Computed values

- BaZrB2O6 in R-3c, no. 167: r²SCAN incompressibility 98 GPa
- La4AlSn8 in Pmm2: r²SCAN density of states at the Fermi level 0.34 per eV per atom
- ordered Cd0.5Zn0.5Te0.5Se0.5 in R3m, no. 160: HSE06+D3 average volume per atom 27.6 A^3/atom
- PtCaAs in P-6m2, no. 187: WC density of states within about 0.2 eV of the Fermi energy 0.455 states/eV per atom
- NbKFr2Te4 in I-42m, no. 121: r2SCAN+rVV10 electron band mass 0.91 mₑ
- Al11NbCa in C2/m, no. 12: r²SCAN plasma energy 4.30 eV, vF,rms 6.31 ×10⁵ m/s, product of resistivity and mean free path 18.5 ×10⁻¹⁶ Ω m², minimum plasma frequency 3.46 eV, ωp,max 4.98 eV, product of resistivity and electron mean free path along the most favourable axis 14.8 ×10⁻¹⁶ Ω m²
- MoRb4S4 in P-43m, no. 215: GGA-PBEsol E_f -0.86 eV atom⁻¹
- CuTaLaSi in Cmcm, no. 63: r²SCAN computed VBM–CBM gap 0.00 eV
- WPt2O5 in P1, no. 1: r²SCAN magnetic moment per atom 0.00 μB per atom
- Au2BaSiTe4 in I-42m, no. 121: r2SCAN+rVV10 ε2 at 3 eV excluding the intraband (Drude) term 8.3, ε2 at 5 eV excluding the intraband (Drude) term 8.7
- W3CsBr3Cl4 in P-31c, no. 163, T = 300 K: r2SCAN+U+rVV10 heat-carrier mean free path (median) 12 nm, median vg (heat carriers) 1.2 km/s, τ_median of heat-conducting phonons 8.6 ps
- Al4CO4 in Cmc21, no. 36, T = 600 K: r²SCAN a-axis lattice thermal conductivity 24 W m-1 K-1, κL,b 15 W m-1 K-1, κL,c 19 W m-1 K-1
- Fm-3m DyH2(110) on top of R3m GeTe(11-20): r2SCAN+rVV10 with HSE06 band edges (remark: this method failed a lab check: a barrier's change between two metals on one substrate; 4f levels left out) n-type Schottky barrier height 0.31 eV
- AlGeSe3 in P-31m, no. 162: r2SCAN+rVV10 energy offset between the first and second valence bands 0.33 eV
- Bi2Pd in Pa-3, no. 205: r2SCAN+rVV10 density ρ 11.36 g/cm³, energy above the convex hull of competing phases 25 meV per atom, atomisation energy per atom 3.35 eV atom⁻¹, D(EF) 0.36 per eV per atom; vs expt.: Bi2Pd (α, C2/m): density = 11.65 g/cm³ (X-ray density)
- GaAl2As2Bi in I-4m2, no. 119, keeping the GaAl2As2Sb lattice: M06 computed VBM–CBM gap 1.60 eV
- rock-salt InN in Fm-3m, no. 225, (110) plane strained biaxially by -2.4%: GFN1-xTB (tight binding) min. optical phonon freq. at Γ (imag. as negative) 248.5 1/cm
- La2Ni3AuGa4 in P-4m2: r²SCAN ε2 at 0.5 eV excluding the intraband (Drude) term 92, ε2 at 0.75 eV excluding the intraband (Drude) term 51, ε2 at 1 eV excluding the intraband (Drude) term 27, ε2 at 1.25 eV excluding the intraband (Drude) term 20, ε2 at 1.5 eV excluding the intraband (Drude) term 18, ε2 at 2 eV excluding the intraband (Drude) term 15
- Zn3Sr2O5 in Immm, no. 71: r2SCAN+SOC (remark: The undoped crystal's own electrons and holes change the coefficient by 10 μV/K or more up to 10¹⁸ per cm³ at 900 K, and the second set's often at heavier doping and lower temperature too. Those values hang on the gap, and on giving electrons and holes the same relaxation time. r2SCAN usually makes a gap too narrow. HSE06 gives these bands a gap of 2.01 eV) thermoelectric power of the undoped crystal parallel to the a axis at 600 K -776 uV/K, thermoelectric power of the undoped crystal parallel to the a axis at 900 K -549 uV/K, Seebeck tensor component Sbb at 600 K without doping -57 uV/K, Seebeck tensor component Sbb at 900 K without doping -21 uV/K, undoped c-axis Seebeck coefficient at 600 K -843 uV/K, undoped c-axis Seebeck coefficient at 900 K -578 uV/K
- Sn4TiSe10 in C2/m, no. 12, 2D form, number of layers: 2: HSE06+D3 energy of cleavage 0.23 J/m²
- Ti2CrS6 in C2/m, no. 12: r2SCAN+SOC magnetic anisotropy energy density 0.040 MJ/m³, MCA energy 0.043 meV per magnetic atom, spin magnetisation 0.16 T
- epsilon-Ti2N in P42/mnm, no. 136, (110) plane strained biaxially by -3%: MACE-MPA-0 (machine-learned potential) min. optical phonon freq. at Γ (imag. as negative) 73.47 1/cm
- marcasite-type CoAs2: r²SCAN average volume per atom 15.3 A^3/atom; vs expt.: CoAs2 (P21/c): volume = 15.42 Å³/atom (diffraction)
- IrFeTi2 in Fm-3m, no. 225: DFT-LDA magnetic moment per atom 0.18 μB per atom